formula & symmetry & system & experiment & functional & result \\
\hline
Y2FeCoGe4 & C2 & Amm2 order & - & HSE06 & computed band gap 0.0 eV \\
Ni & Pm-3n & - & Ni (Fm-3m): ordered moment 0.62 μB (for Ni, neutron scattering) & r2SCAN-L & density of states within about 0.2 eV of the Fermi level 2.033 states/eV per atom; spin polarisation near the Fermi level -83.69 %; largest spin moment on one atom 0.651 μB \\
PdBi & P63/mmc & (10-11) surface & - & r2SCAN+rVV10 & work function 4.5 eV \\
SnNpK$_2$S$_4$ & P2/m & - & - & r2SCAN+rVV10 & volume 27 Å³ per atom \\
Ca3PbH2 & Cmcm & at 300 K & - & r2SCAN & median free path (heat carriers) 35 nm; median speed (heat carriers) 2.1 km/s; median lifetime (heat carriers) 17 ps \\
O & P4$_2$/mnm & under 4.5 GPa pressure & - & LDA & volume 11 Å³ per atom \\
Ba$_2$SnO$_4$(001) (I4/mmm)/KMgF$_3$(100) (Pm-3m) heterojunction & - & - & - & r2SCAN+rVV10 with HSE06 band edges & valence offset (film less substrate) 3.57 eV; conduction offset (film less substrate) -1.80 eV \\
SnCa$_3$Te$_4$ & P4/mmm & - & - & HSE06+SOC & undoped carriers of each sign (600 K) 6.3e+15 per cm³; undoped carriers of each sign (900 K) 1.9e+17 per cm³ \\
C$_{11}$H$_{11}$NO$_4$ & P2$_1$ & - & - & r2SCAN+rVV10 & nearest neighbours (H–N) 1.02 Å; nearest neighbours (H–O) 1.02 Å; nearest neighbours (C–H) 1.08 Å; nearest neighbours (C–O) 1.22 Å; nearest neighbours (C–C) 1.39 Å \\
W2Te3Se & Pm & - & - & r2SCAN+rVV10 & elastic constant (C11) 181 GPa; elastic constant (C12) 50.6 GPa; elastic constant (C13) 15.2 GPa; elastic constant (C22) 131 GPa; elastic constant (C23) 13.9 GPa; elastic constant (C33) 29.3 GPa \\
NiCsBr$_3$ & P6$_3$/mmc & (11-20) slab, 14.8 Å thick & - & LDA & surface ionization energy 5.1 eV \\
Mo$_4$NbTa$_2$Ti & R-3m & - & - & HSE03 & density of states within about 0.4 eV of the Fermi level 0.882 states/eV per atom \\
ordered Ga$_{0.875}$Al$_{0.125}$As & F-43m & magnesium at the aluminum position (Mg$_{\mathrm{Al}}$) & - & HSE06 & transition level above valence band (0/-1) 0.04 eV; transition level below conduction band (0/-1) 1.43 eV \\
Sn$_2$Ni$_3$ & Pnma & (102) slab, spin polarization neglected & - & r2SCAN & surface energy 1.4 J/m² \\
Sr$_3$Ga$_3$Ge$_2$TaO$_{14}$ & P321 & - & - & r2SCAN & strongest Raman line 520 cm-1; strongest Raman line percent of area 20; strongest Raman line efficiency 49 ×10⁻⁹ per cm per sr; total Raman efficiency 250 ×10⁻⁹ per cm per sr; mean electronic permittivity 3.37 \\
HfGeO$_4$ & I4$_1$/amd & - & - & r2SCAN & formation energy -2.8 eV per atom \\
DyIr2Si2 & P4/nmm, #129 & (2 0 1)-oriented surface & - & r2SCAN & surface energy 1.9 J/m² \\
PtSnS$_2$Se$_2$ & Cm & 2D sheet, 2 ML & - & HSE06+D3 & mean distance to the nearest neighbour 2.456 Å; height between the outermost atoms 8.816 Å; mean spacing of the layers 5.932 Å \\
SnGa$_4$Sb$_2$Se & I-42m & - & - & r2SCAN+rVV10 & shear modulus 31.3 GPa; Young's modulus 78.5 GPa; Poisson ratio 0.25; density 5.44 g/cm³; hydrostatic bulk modulus 53.3 GPa; universal anisotropy index 0.51 \\
RbAg2SbS4 & P3221 & - & - & r2SCAN+rVV10 & gap slope with pressure 14.9 meV/GPa; computed gap slope with log volume -0.56 eV; computed least direct gap slope with log volume -1.16 eV; hydrostatic bulk modulus 37.4 GPa \\
Cr$_{30}$Zr$_2$P$_{19}$ & P-6 & - & - & r2SCAN & shear modulus 102 GPa; Young's modulus 237 GPa; Poisson ratio 0.16; density 5.91 g/cm³; hydrostatic bulk modulus 114 GPa; universal anisotropy index 0.13 \\
V5Cr4Ru & P4/mmm & - & - & r2SCAN & reflectance (450 nm) 60 %; reflectance (550 nm) 58 %; reflectance (633 nm) 56 %; reflectance (650 nm) 55 % \\
RuB$_2$ & Pmmn & - & - & HSE06+SOC & undoped Seebeck coefficient (c, 300 K) -4 μV/K; undoped Seebeck coefficient (c, 600 K) -9 μV/K; undoped Seebeck coefficient (c, 900 K) -15 μV/K \\
cubic Co$_3$O$_4$ & - & - & a = 8.11 Å (spinel) & vdW-DF-cx & lattice constant a 8.013 Å \\